At the DFT (LDA) level, hexagonal trisodium antimonide (P6₃/mmc) shows a calculated band gap of 0.51 eV. Experiment gives it a band gap of 1.1 eV (hexagonal, Na3As type, n-type).
According to DFT-PBEsol, tetragonal ordered ZnSe₀.₅Te₀.₅ (P4̄m2) ((001) plane strained biaxially by -1.2%) has a calculated band gap of 0.89 eV. Measurements on unstrained ZnSe0.5Te0.5 (alloy, F-43m) find a band gap of 2.12 eV.
According to DFT-PBEsol, Ba2TeS (P4/mmm) has a calculated band gap of 1.58 eV.
According to DFT-r2SCAN, tetragonal Na₂PtH₄ (I4/mmm) ((001) plane strained biaxially by +2%) has a calculated band gap of 2.62 eV.
At the DFT-HSE06 level, ilmenite AgSbO3 (R-3) shows a calculated band gap of 1.79 eV. Experimentally, AgSbO3 (R-3) has a band gap of 2.5 eV (ilmenite, ceramic, 300 K, spectroscopic ellipsometry).
According to DFT-HSE06, BaMg(CO3)2 (R-3c) has a calculated band gap of 6.28 eV.
According to r2SCANh, tetragonal WBO₄ (I4₁/amd) has a calculated band gap of 1.68 eV.
According to HSE06@PBE, KBiS2 (R-3m) has a calculated band gap of 2.14 eV. As measured, it has a band gap of 1.55 eV (powder, diffuse reflectance).